[r²SCAN] HoPtSn (space group P-62m): elastic constant C11 = 208 GPa, elastic constant C12 = 79.9 GPa, elastic constant C13 = 90.9 GPa, elastic constant C33 = 169 GPa, elastic constant C44 = 68.4 GPa
[r2SCAN+rVV10] C2/c Pd₅B₂(100)/P2₁/m zirconium triselenide (001) junction (remark: this method failed a lab check: work of separation): separation work = 1.36 J m-2
[r2SCAN+rVV10] Pnma rubidium tetrachlorozincate (001)/Pm-3m lead titanate (110) junction: separation work = 0.368 J m-2, closest atomic contact across the interface = 2.71 Å, interface dipole potential step ΔV = -0.387 eV
[r²SCAN] BaCu2S3 (space group Immm): interband part of Im ε(ω) at a photon energy of 0.5 eV = 21, interband part of Im ε(ω) at a photon energy of 0.75 eV = 10, interband part of Im ε(ω) at a photon energy of 1 eV = 7.3, interband part of Im ε(ω) at a photon energy of 1.25 eV = 4.3, interband part of Im ε(ω) at a photon energy of 1.5 eV = 3.7, interband part of Im ε(ω) at a photon energy of 2 eV = 3.2
[r²SCAN] Au₂RuReNb₂ (space group P4mm): magnetic moment per atom = 0.00 μB/atom
[r2SCAN+rVV10] GaGeAsS (space group P3m1): exfoliation energy (E_exf) = 15.6 meV/Å^2, per-atom exfoliation energy = 46 meV atom⁻¹, exfoliation energy from a more stable stacking = 16.3 meV/Å^2, electrostatic potential step across the monolayer = 0.19 eV
[r²SCAN] Ti₃Pr₂BaO₁₀ (space group Cmcm) (remark: 4f levels left out): calculated direct gap E_g^dir = 2.59 eV
[GFN1-xTB (tight binding)] InAl₅NP₃As₂ (space group Pm): V/N = 20.6 Å^3/atom
[r2SCAN with HSE06 band edges] zinc sulfide (ZnS) (space group P3m1), native S interstitial (Sᵢ): number of unpaired electrons in the +2 charge state = 0.00, number of unpaired electrons in the +1 charge state = 1, number of unpaired electrons in the 0 charge state = 0.00, number of unpaired electrons in the -2 charge state = 0.00
[r²SCAN] SrNi2BiSb (space group P21/m): interband part of Im ε(ω) at a photon energy of 3 eV = 11, interband part of Im ε(ω) at a photon energy of 5 eV = 6.1
[r²SCAN] Zr₂MgN₃ (space group Pnma), (0 1 0) slab: work function = 2.34 eV
[r²SCAN] sodium borohydride (NaBH₄) (space group P4₂/nmc): electric field gradient V_zz at Na = -0.41 ×10²¹ V/m², EFG asymmetry parameter η at the Na site = 0.00, magnitude of e²qQ/h at the Na site = 1.03 MHz, maximum sodium nuclear quadrupole resonance (NQR) frequency = 0.514 MHz, electric field gradient V_zz at B = 0.006 ×10²¹ V/m², EFG asymmetry parameter η at the B site = 0.00
[r²SCAN] Tl₃K₂CsF₆ (space group C2/m): E_f = -2.36 eV/atom
[r2SCAN+rVV10 shifted to the HSE06 gap] GaAl2SnSe6 (space group C2/c): n (λ = 589 nm, E at 12° to a) = 2.45, refractive index at 589 nm nearly normal to the ac plane = 2.63, principal refractive index at 589 nm (axis inclined 33° to c) = 2.99
[r²SCAN] Pd₂PuLi₂P₂ (space group R-3m): Pd–P nearest-neighbor distance = 2.40 Å, Li–P nearest-neighbor distance = 2.53 Å, Pu–P nearest-neighbor distance = 3.01 Å
[r²SCAN] BaAuF4 (space group I4/mcm): electron effective mass = 30.00 m0
[r2SCAN+U] CuSr₂F₆ (space group Pba2): magnetic moment per atom = 0.11 μB/atom
[PBEsol] potassium metaborate (KBO₂) (space group I-42d): V/N = 9.9 Å^3/atom; vs experiment: KBO2 (R-3c): volume = 14.37 Å³/atom (diffraction)
[r²SCAN] In₂B (space group P6/mmm): magnetic moment per atom = 0.00 μB/atom
[r²SCAN] ScY₂ (space group C2/m): ρ × λ (worst axis) = 72.0 ×10⁻¹⁶ Ω m²
[PBEsol+SOC] Cu₁₀NiCo (space group C2/m): calculated band gap = 0.00 eV
[r2SCAN+rVV10] P6₃/mmc Ti₂AlC(0001)/Pm-3m ZrRu(110) junction, fit 4: separation work = 4.17 J m-2, closest atomic contact across the interface = 2.54 Å, contact potential across the interface = 0.524 eV
[r²SCAN] rhodium monoarsenide/6H-SiC(0001) metal-semiconductor junction: γ_int = 1.06 J m-2
[r²SCAN] Ra2ScReO6 (space group Fm-3m): unscreened intraband plasma energy = 1.70 eV, lowest-energy plasmon = 0.88 eV, extent of the optically clear region above the plasmon energy = 0.22 eV, α_s (opaque sample) = 76 %, T_lum (film thickness 10 nm) = 96 %, average interband ε₂ between 800 and 2500 nm = 3.3